Computed values

chalcopyrite silver gallium selenide, temperature: 300
functional: Boltzmann equation in r²SCAN+rVV10
average κ$_{lat}$ (r2SCAN+vdW, 300 K): 0.68 W/m·K
smallest eigenvalue of the κ$_L$ tensor at 300 K (r2SCAN-BTE): 0.62 W/m·K
anisotropy factor κ$_{lat}$(max)/κ$_{lat}$(min) at T = 300 K from the BTE with the r2SCAN meta-GGA: 1.13
average relative linewidth ⟨Γ/ω⟩ at 300 K from the r2SCAN phonon Boltzmann equation: 5.55 %
relative coherence contribution to the lattice thermal conductivity at 300 K (BTE, r2SCAN): 19.72 %
experimental value: thermal conductivity 1.2 W/(m K) (295 K)